Simulation summary

BaMoF6 in Fm-3m was studied in r2SCAN+U, where its crystal density equals 3.04 g/cm^3 and its energy above the lowest-energy combination of other phases equals 59 meV/atom. Within r2SCAN+rVV10, ZrTeS in P213 is found to have a mean atomic volume of 25.4 Å^3/atom. Within r2SCAN, LiLuSn2 in Cmcm is found to have a mean atomic volume of 22.8 Å^3/atom. Within r2SCAN, Ag2CuZrF8 in P-1 is found to have a theoretical direct band gap of 1.23 eV. cubic BaF2 in Fm-3m (+3% uniaxial strain along [110], other dimensions held) was studied in MS2 (remark: doubtful), where its direction-averaged hole mass mh (harmonic mean) equals 4.216 mₑ. Within PBE, LaRu4B4 in P42/n is found to have a crystal density of 8.45 g/cm^3, an energy above the lowest-energy combination of other phases of -41 meV/atom, an energy of cohesion of 6.72 eV atom⁻¹ and a total density of states (TDOS) at EF of 0.79 per eV per atom. Within PBE, infinite-layer CaCuO2 is found to have a DOS near EF (about ±0.2 eV) of 0.176 states/eV per atom and an average Fermi velocity of 6.676 10⁵ m/s. Cs2RhF5 in P4/mmm was studied in r2SCAN+rVV10, where its mean atomic volume equals 21.1 Å^3/atom. Within LDA, Na3In2Sn2Bi in Cmcm is found to have a crystal density of 5.59 g/cm^3 and a total density of states (TDOS) at EF of 0.175 per eV per atom. Mn3Re2Cl14 in C2 was studied in r2SCAN+rVV10, where its theoretical direct band gap equals 1.30 eV. AgTe3 in Im-3m was studied in r2SCAN+rVV10, where its net magnetization equals 0.00 μ_B/atom. Within r2SCAN, NaZrReH6 in R3m is found to have an E_f of -0.06 eV atom⁻¹. Ti3Re3GeSi2 in P-62m was studied in r2SCAN, where its net magnetization equals 0.00 μ_B/atom. YCd in Pm-3m was studied in PET-OMAD-S (machine-learned potential) (remark: without LO-TO splitting), where its highest optical phonon frequency at Γ equals 127 cm^-1. Experiment gives RbF (Fm-3m) a band gap of 10.4 eV. B1 RbF was studied in HSE06@PBE, where its theoretical band gap Eg equals 7.80 eV. Within PBE, PtRh in P-3m1 is found to have an in-plane ρλ product of 4.326 10⁻¹⁶ Ω m² and a ρ0λ along c of 5.615 10⁻¹⁶ Ω m². BiScBr6 in R-3 was studied in r2SCAN+rVV10, where its electron effective mass m* equals 0.75 mₑ. Measurements on TlPS3 (Immm) find a volume of 24.65 Å³/atom (diffraction). TlPS3 in Immm was studied in PBE, where its mean atomic volume equals 27.6 Å^3/atom. SrTl3 in Pm-3m (compare: mixture) was studied in PBEsol, where its V0 (PBEsol) equals 29.01 Å^3/atom and its PBEsol formation enthalpy ΔHf at 0 K equals -0.295 eV atom⁻¹. Na2PdSe2 in Cmc2_1 was studied in r2SCAN, where its crystal density equals 4.58 g/cm^3, its energy above the lowest-energy combination of other phases equals -38 meV/atom and its energy of cohesion equals 3.21 eV atom⁻¹. Sr2(O2)F2 in C2/m was studied in r2SCAN, where its E_f equals -3.14 eV atom⁻¹. Y3Pd4 in R-3 was studied in r2SCAN, where its crystal density equals 7.98 g/cm^3, its energy above the lowest-energy combination of other phases equals -7 meV/atom, its energy of cohesion equals 5.04 eV atom⁻¹ and its total density of states (TDOS) at EF equals 0.39 per eV per atom. AlVO4 in C2/m was studied in r2SCAN, where its net magnetization equals 0.00 μ_B/atom. Within PBEsol, the (100) surface of CaPd2As2 in I4/mmm (4.3 Å film) is found to have an E_surf of 0.84 J/m^2.